Calculated properties

[r2SCAN] thortveitite-type Y₂Si₂O₇ (remark: doubtful: two programs disagree under PBEsol): directionally averaged linear coefficient of thermal expansion (CTE) at 300 K = 1.255 ×10⁻⁶ K⁻¹; vs measured: linear thermal expansion coefficient 4 10⁻⁶/K (powder, 293.15 to 1473.15 K, high-temperature X-ray diffraction)
[r2SCAN] zincblende MgTe (remark: doubtful: two programs disagree under PBEsol): directionally averaged linear coefficient of thermal expansion (CTE) at 300 K = 5.654 ×10⁻⁶ K⁻¹
[PBEsol] face-centered cubic Pd: directionally averaged linear coefficient of thermal expansion (CTE) at 300 K = 10.29 ×10⁻⁶ K⁻¹, Grüneisen parameter at 300 K = 2.210; vs measured: linear thermal expansion coefficient 11.76 10⁻⁶/K (313 K, forged), Grüneisen parameter 2.23 (fcc)